Calculated properties

At the r²SCAN+U level, Fe<sub>14</sub>Mn<sub>2</sub>CaO<sub>24</sub> (Cm, No. 8) shows a cell volume per atom of 11.3 Å3/atom.

At the r2SCAN level, Ga<sub>3</sub>PtMg<sub>3</sub> (C2/m, No. 12) shows a cell volume per atom of 18.1 Å3/atom.

At the r2SCAN level, Cu<sub>8</sub>Sr<sub>8</sub>O<sub>17</sub> (C2/m, No. 12) shows a cell volume per atom of 13.0 Å3/atom.

According to r2SCAN, LaNi2GaN (Cmcm) has a cell volume per atom of 14.7 Å3/atom.

At the PBEsol level, HgCu<sub>2</sub>GeTe<sub>2</sub>SSe (Cm, No. 8) shows a cell volume per atom of 24.4 Å3/atom.

According to SCAN, otavite (CdCO3) (R-3c) has a cell volume per atom of 11.4 Å3/atom. In the lab, it shows a volume of 11.39 Å³/atom (diffraction).

According to r2SCAN, CoMn<sub>4</sub>V<sub>3</sub> (P4/mmm, No. 123) has a cell volume per atom of 12.7 Å3/atom.

According to HSE06+D3, diholmium trisulfide (Pnma, No. 62) has a cell volume per atom of 20.2 Å3/atom.

According to r²SCAN+D3(BJ)+SOC, Pt<sub>2</sub>Ti (I4/mmm, No. 139) has a cell volume per atom of 15.3 Å3/atom.

At the MACE-MPA-0 (machine-learned potential) level, Ir<sub>2</sub>Cu<sub>2</sub>Ag<sub>2</sub>Ni (P1, No. 1) (P1-type order, 68% pairs of dissimilar atoms) shows a cell volume per atom of 14.2 Å3/atom.

According to r²SCANh, Na2CdSnS4 (C2) has a cell volume per atom of 26.6 Å3/atom.

According to r²SCAN+U, FeSb2O4 (P42/mbc) has a cell volume per atom of 16.0 Å3/atom. Experimentally, it has a volume of 15.58 Å³/atom (diffraction).

According to vdW-DF3-opt1, RhMoZrHf (P4mm, No. 99) has a cell volume per atom of 17.5 Å3/atom.

At the r²SCAN+rVV10 level, Au<sub>3</sub>Cs<sub>6</sub>Br<sub>2</sub>Cl (C2/m, No. 12) shows a cell volume per atom of 45.4 Å3/atom.

At the r2SCAN level, Al<sub>3</sub>Ti<sub>4</sub>Y<sub>2</sub>C<sub>3</sub> (C2/c, No. 15) shows a cell volume per atom of 15.6 Å3/atom.

At the r²SCAN+rVV10 level, LiPb2InBr6 (R3) shows a cell volume per atom of 33.3 Å3/atom.